First-principles data

When monoclinic C4H4BrN2NaO3 in #15 is calculated with r²SCAN+rVV10, the rms vibrational amplitude of Na in the a direction at 298 K is 0.138 Å, the rms displacement of Na along the b axis at 298 K is 0.148 Å, the rms displacement of Na along c at 298 K is 0.136 Å, the rms vibrational amplitude of C in the a direction at 298 K is 0.128 Å, the rms displacement of C along the b axis at 298 K is 0.153 Å and the rms displacement of C along c at 298 K is 0.123 Å.

We ran r²SCAN+U on tetragonal Cu2O5S in #141 and found that its maximum altermagnetic splitting ΔE_max is 0.37 eV, its average AM spin splitting is 0.085 eV and its stabilization energy of the best altermagnetic state over the best non-altermagnetic state is 3.6 meV per magnetic atom.

We ran r²SCAN, quasi-harmonic to first order on orthorhombic Al2FePu in #63 and found that its mean linear thermal expansion coefficient at room temperature from r2SCAN is 12.45 ppm/K, its average linear thermal expansion coefficient from 300 to 1000 K calculated with r2SCAN is 13.3 ppm/K, its average Grüneisen parameter at room temperature (r2SCAN) is 1.44 and its αV BT (300 K, r²SCAN) is 3.21 MPa/K.

We ran r²SCAN+rVV10 on tetragonal TlFr4Br5 in #79 and found that its electric field gradient (EFG) Vzz at francium nuclei is -5.98 ×10²¹ V/m², its francium electric field gradient (EFG) asymmetry parameter is 0.88, its electric field gradient (EFG) Vzz at thallium nuclei is -1.94 ×10²¹ V/m² and its thallium electric field gradient (EFG) asymmetry parameter is 0.00.

When BaCu2GeS4 in P3121 (at 300 K) is calculated with r²SCAN, the κL ∥ a (within one 100 nm grain) is 1.2 W/(m·K), the single-grain lattice thermal conductivity κl (b axis, 100 nm grain) is 1.2 W/(m·K) and the lattice thermal conductivity along the c axis within a single 100 nm grain is 1.1 W/(m·K).

We ran r²SCAN+U on Cu3GeTa2NbO11 in C2/c and found that its mean atomic volume is 11.1 Å³/atom.

When orthorhombic DyAsS in #62 is calculated with HSE, the undoped Seebeck coefficient at room temperature is -76 μV/K, the undoped Seebeck coefficient at 600 K is -67 μV/K and the undoped Seebeck coefficient at 900 K is -66 μV/K.

We ran r²SCAN on CaFeSb2O6 in R3 (on the lattice of CaFeBi2O6) and found that its computed E_gap is 0.78 eV.

We ran r²SCAN+U shifted to the HSE06 gap on monoclinic WTmSr2O6 in #12 and found that its n(0) is 2.11, its optical permittivity ε_opt is 4.45, its real refractive index (589 nm) is 2.19, its optical anisotropy Δn in the long-wavelength limit is 0.031, its birefringence Δn at 589 nm is 0.058 and its absorption threshold for vertical transitions at α = 1 μm⁻¹ is 2.80 eV.

When KNaV2W2O12 in Pc is calculated with r²SCAN, the computed E_gap is 2.47 eV.

We ran PET-MAD-S 1.6 (machine-learned potential) on orthorhombic In2S in #63 and found that its E_f is -0.41 eV per atom.

When beta-cristobalite SiO2 in #122 is calculated with LDA, the mean atomic volume is 14.7 Å³/atom. As measured, SiO2 (P3221) has a volume of 12.55 Å³/atom (diffraction).

We ran r²SCAN on Pd6GaTe in P4/mmm and found that its shear modulus G is 43.1 GPa, its Young's modulus is 119 GPa, its Poisson's ratio ν is 0.38, its density ρ is 11.1 g cm⁻³, its K is 159 GPa and its Ranganathan–Ostoja-Starzewski anisotropy index is 0.24.

When rhombohedral GaPt3Sc4 in #166 is calculated with r²SCAN, the shear modulus G is 40.8 GPa, the Young's modulus is 111 GPa, the Poisson's ratio ν is 0.36, the density ρ is 9.62 g cm⁻³, the K is 130 GPa and the Ranganathan–Ostoja-Starzewski anisotropy index is 0.44.

When orthorhombic GaFe5 in #65 is calculated with r²SCAN, the log-log slope of magnetic moment versus volume is 0.62 and the K is 158 GPa.

We ran r²SCAN+rVV10 on monoclinic C22H16O2 in #7 and found that its conduction-band effective mass is 11.00 m0.

When rhombohedral VTl3Cs3I8 in #166 is calculated with r²SCAN+U+rVV10, the minimum V–I interatomic distance is 2.93 Å, the minimum Tl–I interatomic distance is 3.49 Å and the minimum Cs–I interatomic distance is 3.72 Å.

When hexagonal Tc3ThB2 in #191 is calculated with r²SCAN, the density ρ is 10.73 g cm⁻³, the formation energy ΔEcp relative to the most competing phases is 79 meV per atom, the E_coh is 6.50 eV per atom and the density of states at the Fermi level is 0.85 per eV per atom.

We ran rev-vdW-DF2 on rhombohedral ordered NaMg0.5Hg0.5F3 in #146 and found that its E_f is -2.60 eV per atom.

When TmFe4B in P6/mmm is calculated with r²SCAN+DMFT at 600 K with a fixed double counting (remark: 4f levels left out; 4f moments left out), the smaller of the magnetic-ion shares of the valence and conduction band edge states in DMFT, taken as 0 when no gap exists or a wide band sets it is 0.00 % and the DMFT average long-lived local moment per Fe atom is 1.07 μ_B.

We ran r²SCAN+rVV10 on monoclinic LaTlBr4 in #15 and found that its mh* along [101] is 3.0 m0, its b-axis hole effective mass is 3.4 m0 and its mh* at 10° from [10−1] is 7.9 m0.

When FeGa3As4 in P-4m2 (carriers: holes) is calculated with HSE (remark: without spin-orbit coupling), the HSE06 hole effective mass along the lightest direction is 1.28 m0, the HSE06 hole effective mass along the heaviest direction is 1.85 m0, the assured valence-band density of states effective mass at the HSE06 level is 3.43 m0, the hole Fermi surface complexity factor (HSE06) is 4.1, the assured HSE06 complexity factor for holes is 3.2 and the smallest HSE06 direct gap between the top two valence bands near the band edge is 0.00 eV.

When orthorhombic Pt2HfMg3 in #26 is calculated with r²SCAN, the Drude plasma frequency is 3.85 eV, the RMS Fermi velocity is 4.69 ×10⁵ m/s, the product of electrical resistivity ρ and carrier mean free path λ is 16.7 ×10⁻¹⁶ Ω m², the lowest plasma frequency ωp is 2.82 eV, the largest principal value of ωp is 4.80 eV and the resistivity scaling figure of merit ρλ for the best axis is 11.1 ×10⁻¹⁶ Ω m².

When orthorhombic Zn9Ir2Y3 in #71 is calculated with r²SCAN, the compression modulus is 102 GPa.

We ran r²SCAN+U on BiCo2BP2O10 in P21/m and found that its rms vibrational amplitude of O in the a direction at 298 K is 0.082 Å, its rms displacement of O along the b axis at 298 K is 0.084 Å and its rms displacement of O along c at 298 K is 0.084 Å.

We ran r²SCAN+rVV10 on tetragonal ordered Mg0.25Cd0.25Zn0.5Se in #121 and found that its B/G is 2.82, its P-wave velocity VP is 4.22 km/s, its shear sound velocity is 2.07 km/s, its Debye-averaged speed of sound is 2.33 km/s, its Debye temperature is 238 K and its theoretical minimum κL is 0.55 W/(m·K).

When Pb on top of AlSb(001) is calculated with r²SCAN with HSE06 band edges (remark: this method failed a lab check: a barrier's change between two contacts on one III–V crystal; this method failed a lab check: a barrier's change between two nitrides or other such compounds on Si or Ge), the Schottky barrier Φn is 1.19 eV and the Schottky barrier Φp is 0.38 eV.

We ran r²SCAN on tetragonal ZnAgTi in #129 and found that its computed E_gap is 0.00 eV.

When cubic NiTaSi in #216 (pressure: 5 GPa) is calculated with HSE, the electronic DOS in a window of about ±0.2 eV centered on the Fermi energy is 0.505 states/eV per atom and the avg. Fermi velocity vF is 5.162 10⁵ m/s.

When Mg at the Al position in tetragonal ordered In0.5Al0.5Sb in #122 is calculated with HSE, the ε(0/−) − Ev is 0.03 eV and the Ec − ε(0/−) is 1.30 eV.

We ran r²SCAN on orthorhombic PdCuRbF5(011) surface in #74 (outermost layer half a plane of Cu, subsurface RbF2) and found that its outward displacement of the outermost Cu atoms relative to the slab centre is -0.96 Å.

When monoclinic B4C in #8 (T = 600 K) is calculated with r²SCAN, the median free path of the heat carriers is 98 nm, the median group speed of heat-conducting phonon modes is 8.7 km/s and the κ-weighted median phonon relaxation time is 10 ps.